Simulation summary

SrAg2CrF8 (space group P2/m) by r2SCAN+U (remark: has imaginary modes; without LO-TO splitting) -> highest-frequency Γ mode without LO–TO splitting 519 cm-1
langasite-type STGS by r²SCAN (remark: without LO-TO splitting) -> highest-frequency Γ mode without LO–TO splitting 999 cm-1
AgTa₂W₂ (space group I4/mmm, tetragonal), at the lattice parameters of Ta₂W₂Ru by GGA-PBEsol (remark: without LO-TO splitting) -> highest-frequency Γ mode without LO–TO splitting 205 cm-1
huntite-type gadolinium iron borate by r2SCAN+U (remark: without LO-TO splitting) -> highest-frequency Γ mode without LO–TO splitting 1295 cm-1 [experiment: highest zone-centre phonon = 1280 cm⁻¹ (295 K, polarized Raman scattering)]
WO₃ (tungstic oxide) (space group Pbcn, orthorhombic), uniaxially strained by +1% along [100], zero transverse strain by r²SCAN (remark: without LO-TO splitting) -> highest-frequency Γ mode without LO–TO splitting 1079 cm-1
Mg₃Ni₄V (space group R3̄m, rhombohedral) by SevenNet-0 (machine-learned potential) (remark: without LO-TO splitting) -> highest-frequency Γ mode without LO–TO splitting 309 cm-1
RhTi₂W (space group P4/mmm, tetragonal) by vdW-DF-cx (remark: without LO-TO splitting) -> highest-frequency Γ mode without LO–TO splitting 323 cm-1
Sr2EuCaMg2 (space group I4/mmm) by GGA-PBEsol (remark: not the ground state; without LO-TO splitting) -> highest-frequency Γ mode without LO–TO splitting 175 cm-1
Sn5SSe2Te2 (space group R3m) by PET-OMAD-S (machine-learned potential) (remark: without LO-TO splitting) -> highest-frequency Γ mode without LO–TO splitting 188 cm-1
ILaO₄Sb₂ (space group P4/mmm, tetragonal) by GGA-PBEsol (remark: without LO-TO splitting) -> highest-frequency Γ mode without LO–TO splitting 500 cm-1
Hf6CNO (space group P312), -1.5% uniaxial strain along [1-100] by GGA-PBEsol (remark: without LO-TO splitting) -> highest-frequency Γ mode without LO–TO splitting 625 cm-1
CuSiTm (space group P6₃/mmc, hexagonal) by r²SCAN (remark: without LO-TO splitting) -> highest-frequency Γ mode without LO–TO splitting 349 cm-1
SSc₃Se (space group P2/m, monoclinic), at the lattice parameters of In₃SeS by GGA-PBEsol (remark: without LO-TO splitting) -> highest-frequency Γ mode without LO–TO splitting 278 cm-1
AlGaMg₃Se₆ (space group R3m, rhombohedral), uniaxially strained by +3% along [11̄00], zero transverse strain by rVV10 (remark: without LO-TO splitting) -> highest-frequency Γ mode without LO–TO splitting 333 cm-1
InNb₃Zn₂ (space group P4/mmm, tetragonal) by r²SCAN (remark: without LO-TO splitting) -> highest-frequency Γ mode without LO–TO splitting 243 cm-1
MoPt₄ (space group I4/m, tetragonal), biaxially strained by -0.5% in the (001) plane by MEAM (force field) (remark: without LO-TO splitting) -> highest-frequency Γ mode without LO–TO splitting 193 cm-1
ordered Hg₀.₂₅Zn₀.₇₅S₀.₇₅Te₀.₂₅ (space group R3m, rhombohedral), uniaxially strained by +1.6% along [11̄00], zero transverse strain by Stillinger-Weber (force field) (remark: without LO-TO splitting) -> highest-frequency Γ mode without LO–TO splitting 444 cm-1
IrPd3Ge2Si2 (space group P4mm) by PET-OMat-S (machine-learned potential) (remark: without LO-TO splitting) -> highest-frequency Γ mode without LO–TO splitting 383 cm-1
Ba₂Cl₂FH (space group P4̄m2, tetragonal) by HSE (remark: without LO-TO splitting) -> highest-frequency Γ mode without LO–TO splitting 832 cm-1
InSn₂Te₄ (space group I4̄2d, tetragonal) by PET-OMat-S (machine-learned potential) (remark: without LO-TO splitting) -> highest-frequency Γ mode without LO–TO splitting 160 cm-1
Co₄CrHf₅ (space group P4/mmm, tetragonal) by PET-OMat-S (machine-learned potential) (remark: without LO-TO splitting) -> highest-frequency Γ mode without LO–TO splitting 227 cm-1
CaMgO₆Sn₂ (space group Imm2, orthorhombic) by r2SCAN+D3(BJ) (remark: without LO-TO splitting) -> highest-frequency Γ mode without LO–TO splitting 759 cm-1
Mg2YAg (space group F-43m) by SevenNet-l3i5 (machine-learned potential) (remark: without LO-TO splitting) -> highest-frequency Γ mode without LO–TO splitting 208 cm-1
LiNb₃O₈ (lithium triniobate) (space group Cm, monoclinic), at a pressure of 8 GPa by r²SCAN (remark: without LO-TO splitting) -> highest-frequency Γ mode without LO–TO splitting 1004 cm-1